DFT results

When amorphous Ta73Ge20Ga7 oxide is calculated with r²SCAN+rVV10 (remark: a learned potential made the glass), the material density is 6.481 g/cm³, the elastic modulus (E) is 74.579 GPa, the average coordination number of the cations is 5.156, the average bond length d$_{avg}$ is 1.911 angstrom and the formation energy is -2.723 eV/atom.
We ran r²SCAN+rVV10 on Rb3U2ZrSe6 [C2/m] and found that its Se 4p electron count per atom (filled states) is 4.7 and its occupied Se 4p band center relative to the Fermi level is -3.71 eV.
When rhombohedral CoAlO$_3$ [R32, no. 155] is calculated with r²SCAN+U, the shear modulus is 169 GPa and the elastic modulus (E) is 418 GPa.
When tetragonal Ca$_2$CuAuO$_4$ [P4/mmm, no. 123] is calculated with DFT (PBEsol), the V/N is 13.8 Å³/atom.
When tetragonal FeSb$_2$O$_4$ [P4$_2$/mbc, no. 135] is calculated with revPBE+D3 (remark: D3 may have made this false), the E$_{form}$ is -1.15 eV/atom.
When the (101) surface of tetragonal AgAl$_5$Se$_8$ [P$\bar{4}$2m, no. 111] (Se-terminated, with Se and 2 Al beneath, from the bulk band edges) is calculated with r²SCAN+rVV10, the valence band maximum below the vacuum level is 5.74 eV.
When rhombohedral Ti$_3$Nb$_3$Au$_2$ [R32, no. 155] is calculated with DFT (r2SCAN), the D(E$_F$) is 0.54 per eV per atom.
When RbAg(SO4)2 [C2/m] is calculated with DFT (r2SCAN), the average electron effective mass is 2.70 mₑ.
We ran r²SCAN+rVV10 on monoclinic TlCa$_2$AcTe$_4$ [P2/m, no. 10] and found that its thallium electric field gradient (V$_{zz}$) is 1.58 ×10²¹ V/m², its Tl quadrupolar asymmetry parameter η$_Q$ is 0.45, its actinium electric field gradient (V$_{zz}$) is -9.03 ×10²¹ V/m² and its Ac quadrupolar asymmetry parameter η$_Q$ is 0.10.
When triclinic Li$_5$Cu$_3$O$_6$ [P1, no. 1] is calculated with r²SCAN shifted to the HSE06 gap, the computed onset–gap separation (E$_{onset}$ − E$_{gap}$) is 0.19 eV, the optical absorption edge at 10 μm⁻¹ (direct transitions only) is 2.02 eV and the theoretical maximum power conversion efficiency of a 0.5 μm thick solar cell from direct absorption is 19.5 %.
We ran r²SCAN+U on triclinic MnPO$_4$ [P$\bar{1}$, no. 2] and found that its compression modulus is 60 GPa.
We ran DFT (r2SCAN) on orthorhombic NaPdGaO$_4$ [Imma, no. 74] and found that its d$_{NN}$(Ga–O) is 1.99 angstrom, its d$_{NN}$(Pd–O) is 2.02 angstrom and its d$_{NN}$(Na–O) is 2.14 angstrom.
We ran r²SCAN with HSE06 band edges on Cu on GaN(0001) (remark: this method failed its lab check) and found that its n-type barrier height is 1.36 eV and its p-type barrier height is 1.79 eV. Experimentally, Cu on GaN has a Schottky barrier for electrons of 1.13 eV (film, 5e+17 carriers per cm³, 298 K, sputtered Cu, ideality factor 1.2, uncorrected, I-V).
We ran r²SCAN+rVV10 on tetragonal Ag$_4$HfSe$_4$ [I$\bar{4}$2m, no. 121] and found that its hafnium electric field gradient (V$_{zz}$) is 3.25 ×10²¹ V/m², its Hf quadrupolar asymmetry parameter η$_Q$ is 0.00, its abs(C$_Q$) for Hf is 265 MHz, its max. NQR freq. (Hf) is 56.8 MHz, its selenium electric field gradient (V$_{zz}$) is -3.37 ×10²¹ V/m² and its Se quadrupolar asymmetry parameter η$_Q$ is 0.13.
When Ca3Al2O6 [I4/mmm] is calculated with DFT (r2SCAN), the hole Fröhlich polaron binding energy is 268 meV and the electron Fröhlich polaron binding energy is 183 meV.
We ran r²SCAN+rVV10 on RbCuIrCl6 [C2] and found that its E$_{form}$ is -1.10 eV/atom.
When a Zr monovacancy in monoclinic ordered Zr$_{0.5}$Ti$_{0.5}$O$_2$ [P2/c, no. 13] is calculated with r²SCAN with HSE06 band edges, the transition level ε(+3/+4) measured down from the CBM is 3.74 eV, the transition level ε(0/+3) measured from the VBM is 1.06 eV, the transition level ε(0/+3) measured down from the CBM is 3.69 eV, the transition level ε(-1/0) measured from the VBM is 1.49 eV and the transition level ε(-1/0) measured down from the CBM is 3.26 eV.
We ran DFT (r2SCAN) on the (100) surface of orthorhombic Cr$_2$IrB$_2$ [Pnnm, no. 58] (Cr-terminated, with IrB$_2$ beneath) and found that its Δz of surface Cr (positive away from the slab center) is -0.06 angstrom.
When a Se antisite on the Te site in rhombohedral Sb$_2$TeSe$_2$ [R3m, no. 160] (growth conditions most conducive to defect formation) is calculated with r²SCAN+rVV10 with HSE06 band edges, the E$_{form}$ (E$_F$ at midgap) is 0.10 eV.
When CdZnTe2 [P-4m2] is calculated with Stillinger-Weber (force field), the V/N is 31.1 Å³/atom.
We ran DFT (r2SCAN) on tetragonal CaAgRuF$_6$ [P4$_2$nm, no. 102] and found that its computed E$_{gap}$ is 0.83 eV.
We ran DD-RSH-CAM on a substitutional Ba impurity at the Si site in α-Si$_3$N$_4$ (6c site (0.08, 0.51, 0)) and found that its emission bandwidth at 300 K for electron capture by a center of charge -1 is 0.75 eV.
We ran hybrid DFT (HSE06) on h-BN [P63/mmc] (+0.5% uniaxial strain along [11-20]) and found that its computed minimum direct band gap is 5.940 eV. In experiments on BN (hexagonal (layered), P63/mmc), the smallest direct gap is 6.42 eV (film, 300 K, photocurrent excitation spectroscopy).
We ran DFT (r2SCAN) on MgZr2Au [P4mm] and found that its magnesium electric field gradient (V$_{zz}$) is -0.33 ×10²¹ V/m², its Mg quadrupolar asymmetry parameter η$_Q$ is 0.00, its abs(C$_Q$) for Mg is 1.59 MHz and its max. NQR freq. (Mg) is 0.476 MHz.